Si0.09375Ge0.90625/Si0.75Ge0.25 on Si0.75Ge0.25(001) | HSE06 with spin–orbit coupling | band offset CBM(Si0.75Ge0.25) − CBM(Si0.09375Ge0.90625): -0.298 eV | band offset VBM(Si0.09375Ge0.90625) − VBM(Si0.75Ge0.25): 0.685 eV | computed band gap Eg of Si0.09375Ge0.90625: 0.634 eV | computed band gap Eg of Si0.75Ge0.25: 1.020 eV
low-temperature orthorhombic NaCN(001) surface [Pmmn, orthorhombic], 9.7 Å slab | PBEsol | VBM depth below vacuum: 7.0 eV
gamma-GaSe, vanadium dopant on a gallium site (site 2 of 2), doped with 7.14% vanadium | PBEsol+DMFT | largest screened d-shell local moment in the paramagnetic phase: 2.206 Bohr magnetons | instantaneous d-shell moment (maximum over sites): 2.508 Bohr magnetons
MgPt2Zn intermetallic [P4/mmm, tetragonal] | r2SCAN | R at λ = 450 nm: 53 % | R at λ = 550 nm: 59 % | R at λ = 633 nm: 61 % | R at λ = 650 nm: 62 %
GdI3 (gadolinium iodide) [R-3, rhombohedral] | r²SCAN+rVV10 | ΔE to next VB (same spin): 0.04 eV
AgZnPdF6 (silver zinc palladium fluoride) [C2/c, monoclinic] | r2SCAN | me*[010]: 3.5 mₑ | electron effective mass along an axis tilted 13 degrees from [10−1]: 3.8 mₑ | electron effective mass along an axis tilted 20 degrees from [101]: 27 mₑ
La5PtTe4 [I4/mmm] | r²SCAN+rVV10 | Bader partial charge averaged over La sites: 1.52 e | Bader partial charge averaged over Pt sites: -1.94 e | Bader partial charge averaged over Te sites: -1.41 e
La3ZnIn2 [P4/mmm] | r²SCAN+SOC | volume per atom: 29 Å3/atom
CsYCdSe3 (cesium yttrium cadmium selenide) [Cmcm, orthorhombic] | r²SCAN+D3 | computed smallest valence-to-conduction band separation at the same k-point: 2.72 eV [measured: optical gap = 2.54 eV (for light along the 11.1 Å axis, at an unstated temperature, by optical absorption, on a single crystal)]
Rb5LiNiSi2O8 [C2/c] | r²SCAN+U | rubidium phonon band centre: 83 1/cm | lithium phonon band centre: 459 1/cm | nickel phonon band centre: 260 1/cm | silicon phonon band centre: 577 1/cm | oxygen phonon band centre: 445 1/cm
Bi6WO12 [R-3], holes | r²SCAN with spin–orbit coupling | maximum PF/τ at 300 K: 8.3 ×10¹⁰ W/(m K² s) | maximum PF/τ at 600 K: 20 ×10¹⁰ W/(m K² s) | maximum PF/τ at 900 K: 26 ×10¹⁰ W/(m K² s)
Sc6PdSi2 (scandium palladium silicide) [P-62m, hexagonal] | MS1 (remark: doubtful: it includes the strain energy of another functional's geometry) | ΔEf: -0.6 eV atom⁻¹